Calculated properties

Sr2MgPd4Ge3 (space group P-4m2)
functional: r2SCAN
cell volume per atom: 20 Å3/atom

Heusler MgNi2Sb
functional: SevenNet-0 (machine-learned potential)
cell volume per atom: 15 Å3/atom
experiment: volume = 13.84 Å³/atom (diffraction)

NdPt2B (space group P6222)
functional: r2SCAN
cell volume per atom: 17 Å3/atom
experiment: volume = 16.73 Å³/atom (diffraction)

Co2ZnGa4Si (space group P2)
functional: r2SCAN+rVV10
cell volume per atom: 15 Å3/atom